At the optB86b-vdW level, Ti3NbZn2 intermetallic (space group P4/mmm) shows an electronic DOS in a window of about ±0.2 eV centered on the Fermi energy of 1.036 states/eV per atom.
At the optB86b-vdW level, SrPdSn3 (space group Fmm2) shows an electronic DOS in a window of about ±0.4 eV centered on the Fermi energy of 0.350 states/eV per atom.
At the optB88-vdW level, Sc2SbS (space group R-3m) (remark: doubtful: it includes the strain energy of another functional's geometry) shows an enthalpy of formation of -1.51 eV atom⁻¹.
According to r²SCAN+rVV10, Sr2AuP2 (space group C2/m) has a cell volume per atom of 24.3 Å³ per atom.
At the Boltzmann equation in r²SCAN level, scheelite-type ZrSiO4 shows a proportion of κL due to wave-like phonon tunnelling at 300 K (Boltzmann equation, r2SCAN) of 2.03 %, a lattice thermal conductivity anisotropy ratio κ_max/κ_min at 300 K (BTE, r2SCAN) of 1.50, a lattice thermal conductivity along the least conductive direction at 300 K (BTE, r2SCAN) of 12.13 W/m-K, a mean relative phonon linewidth at 300 K (r2SCAN) of 0.8 % and an average κL (r2SCAN, 300 K) of 16.21 W/m-K. In the lab, ZrSiO4 (zircon, I41/amd) shows a thermal conductivity of 6.1 W/(m K) (ceramic).
According to an estimate of Ce³⁺'s light (r²SCAN+U ΔSCF and a learned potential's force constants, scaled to measurement), Ca3Se2Cl2 (space group R-3m) has a predicted energy of the 5d–4f luminescence of Ce³⁺ of 2.60 eV.
At the r²SCAN+rVV10 level, SrCaSn(100) (Pnma) with a LuPd(110) (Pm-3m) overlayer (remark: this method failed a lab check: work of separation) shows an interfacial work of separation of 1.22 J/m^2.
According to r²SCAN+rVV10, C4H6CuO5 (space group Pmn2_1) has an enthalpy of formation of -0.75 eV atom⁻¹.
At the r²SCAN level, K2Ag2PuS4 (potassium silver plutonium sulfide) (space group C2/m) shows an absolute local spin moment on Pu including SOC of 3.94 μB.
At the r²SCAN level, BaIr2Zn2B (barium iridium zinc boride) (space group P4/mmm) shows a L* value of 70, a redness (a*) of 0.00, a colour coordinate b* of -3 and a chroma (C*ab) of 3.
According to r²SCAN, LuCo3B2 (lutetium cobalt boride) (space group P6/mmm) has a modulus of rigidity of 144 GPa, an elastic modulus (E) of 356 GPa, a Poisson's ratio of 0.23, a theoretical density of 9.89 g/cm³, a B of 221 GPa and a universal anisotropy factor AU of 0.10.
According to r²SCAN+rVV10 and r²SCAN, InAlS3 (indium aluminum sulfide) (space group Cmc2_1) has an elastic stiffness constant C44 of 4.7 GPa, an elastic stiffness constant C55 of 31.2 GPa and an elastic stiffness constant C66 of 14.8 GPa.
According to r²SCAN, VW14Mo intermetallic (space group Cmmm) has a DOS(EF) (with SOC) of 0.35 per eV per atom.
At the r²SCAN level, AuSn4Sb (space group Cmcm) shows an interband ε2 at 0.5 eV of 144, an interband ε2 at 0.75 eV of 103, an interband ε2 at 1 eV of 77, an interband ε2 at 1.25 eV of 60, an interband ε2 at 1.5 eV of 44 and an interband ε2 at 2 eV of 23.
At the r²SCAN+U level, CuMg(SeO3)2 (space group C2/m) shows a net spin moment of 0.00 μ_B/atom.
At the LDA level, Sc4PAsBi2 (space group P2/m) shows an electronic DOS in a window of about ±0.2 eV centered on the Fermi energy of 0.294 states/eV per atom.